Simulation summary

compound; space group; case; experiment; method; remark; result
Rb-Cd-Tl compound Rb5Cd2Tl11; Amm2, no. 38; -; -; r²SCAN+rVV10; -; net magnetic moment μ 0.00 Bohr magnetons per atom
trigonal yttrium oxide fluoride; -; -; -; DFT-r2SCAN; -; "electronic dielectric constant 3.24; lowest Γ-point optical vibrational wavenumber 137 cm^-1; ω_max(Γ) with LO–TO splitting 601 cm^-1"
Sr2LaSiCl3; P4/mmm; -; -; DFT-r2SCAN; -; formation enthalpy -1.96 eV atom⁻¹
Sc3In2N5; Immm; -; -; MACE-MPA-0 (machine-learned potential); -; "GH 106.0 GPa; VRH Young's modulus 262.0 GPa"
HfZrSe4; P2/m; -; -; r²SCAN+rVV10; -; net magnetic moment μ 0.00 Bohr magnetons per atom
BiSbO3; Cc, no. 9; -; -; r²SCAN+rVV10; -; "dn_avg/dP 40.53 10⁻³ per GPa; max. stress optical coefficient (SOC) 22.68 per TPa; maximum acousto-optical figure of merit n⁶p²/(ρv³) for longitudinal sound waves 108.19 10⁻¹⁵ s³/kg; largest Brillouin scattering figure of merit n⁷p²/ρv 1261 10⁻⁹ m² s/kg"
SrSm2S2F4; P-4m2, no. 115; -; -; DFT-r2SCAN; -; cell volume per atom 17.5 Å³/atom
cadmium mercury zinc selenide (CdHgZnSe3); P3m1, no. 156; -; -; SCAN; -; reciprocal of the direction-averaged inverse hole effective mass 0.110 m₀
lithium cobalt palladium fluoride (LiCoPdF6); P-31c, no. 163; -; -; DFT-r2SCAN; -; "maximum on-site magnetic moment 3.00 Bohr magnetons; saturation magnetization 0.24 T"
hafnium titanium selenide (HfTiSe4); C2/m, no. 12; freestanding sheet, 2 layers thick; -; r²SCAN+rVV10; -; cleavage energy 0.33 J m-2
LiAgB2S4; F222, no. 22; -; -; DFT-r2SCAN; -; calculated Eg 2.34 eV
CuSe2; Pnnm; neutral Cu vacancy, 24-atom cell, Se-rich; -; PET-OMat-S (machine-learned potential); -; formation enthalpy 0.45 eV
zirconium tungsten aluminum carbide (ZrW3Al2C2); P3m1, no. 156; -; -; DFT-r2SCAN; -; formation enthalpy -0.21 eV atom⁻¹
sodium antimonide (NaSb); P4/mmm, no. 123; wavelength: 288, thickness: 10; -; DFT-r2SCAN; -; "minimum plasma energy over polarizations 2.87 eV; ratio of the second-largest to the largest principal plasma energy 1; transparency bandwidth above the lowest plasmon energy 0.28 eV; reflectance (288 nm) 45 %; plasmonic FOM (−Re ε/Im ε) at 288 nm 0.00; CIELAB lightness 87"
SnO:Na ([Na] = 10^19.7 cm⁻³, growth temperature 270 °C, anion share 1); -; -; -; r²SCAN; an upper limit; log10 of the compensating charge concentration in cm⁻³ 12
TiCd; P4/nmm; -; volume = 18.88 Å³/atom (diffraction); PET-MAD-S 1.6 (machine-learned potential); -; cell volume per atom 18.9 Å³/atom
ZnSiN2 (zinc silicon nitride); P-6m2, no. 187; -; -; PBEsol+D3(BJ); -; cell volume per atom 11.1 Å³/atom
half-Heusler MgPdSb; -; -; -; DFT-PBEsol; -; "intrinsic (phonon-limited) resistivity along the easy transport direction at 300 K 10.00 μΩ cm; ρ_max/ρ_min over crystal directions 1.00; phonon contribution to the electrical resistivity at 77 K (Ziman formula) 1.77 μΩ cm; temperature coefficient of the phonon-limited resistivity at 300 K 0.355 % per K; electron mean free time in the Drude model at 300 K 12.7 fs; ħω_p (PBEsol) 6.21 eV"
rubidium tin sulfide (RbSnS4); P2_1/c, no. 14; -; RbSnS4 (α): band gap = 2.22 eV (monoclinic); DFT-HSE06; -; calculated Eg 2.36 eV
O1-CoO2; P-3m1; sheet, 2 layers; -; rev-vdW-DF2; -; cleavage energy 0.38 J m-2
TlAlMo2O8; P-3m1; -; -; DFT-r2SCAN; -; "theoretical density 4.63 g/cm³; energy relative to competing phases -14 meV per atom; cohesive energy 5.56 eV atom⁻¹"
LiScF4 (lithium scandium tetrafluoride); I4_1/a, no. 88; -; -; r²SCAN, of the electrons alone; -; "refractive index (RI) 1.561; birefringence δ 0.031"
hafnium nickel nitride (Hf2NiN); Cmcm, no. 63; -; -; DFT-r2SCAN; -; "theoretical density 12.79 g/cm³; cohesive energy 6.67 eV atom⁻¹; N(EF) 0.52 per eV per atom"
lime (CaO); -; at a pressure of 20 GPa; CaO (Fm-3m) at ambient pressure: volume = 13.94 Å³/atom (298 K, diffraction); rigid-ion Morse (force field); -; cell volume per atom 12.1 Å³/atom
LaAlTa2S8; Cm; -1% biaxial strain in the (001) plane; -; PET-OMat-S (machine-learned potential); -; "E(ε) − E(0) 1.495 meV per atom; avg. in-plane stress (+ = tension) -0.994 GPa"
hausmannite (manganomanganic oxide); -; -; saturation magnetisation = 0.274 T (body-centred tetragonal, 0 K); r²SCAN+U; -; "saturation magnetization 0.00 T; energy of the lowest non-ferromagnetic order relative to the ferromagnetic state -44 meV per magnetic atom"
3C-carborundum; F-43m, no. 216; -; hole mass = 0.45 m_e (3C); PBE+D3(BJ); -; reciprocal of the direction-averaged inverse hole effective mass 0.509 m₀
LuSI; Pmmn, no. 59; -; -; DFT-HSE06; -; calculated Eg 3.56 eV
rock-salt HfC; Fm-3m; -; resistivity = 37 μΩ cm (cubic (A1)); DFT-PBEsol; -; resistivity ρ at 300 K 13.4 μΩ cm
InAlN2; Cm; -; Al0.5In0.5N (alloy, wurtzite, P63mc): optical gap = 2.56 eV (film, sputtered on sapphire, degenerate n-type 10^20-10^21 cm-3, Burstein-Moss shifted); LAK; -; calculated minimum direct energy gap 1.931 eV
tantalum copper silicide (Ta5Cu3Si5); Cm, no. 8; -; -; DFT-PBE; -; net magnetic moment μ 0.00 Bohr magnetons per atom
halite (common salt); -; at a pressure of 8 GPa; -; revPBE; -; reciprocal of the direction-averaged inverse hole effective mass 1.109 m₀